First ionization potential
- Pm: 5.58 eV
- Gd: 6.15 eV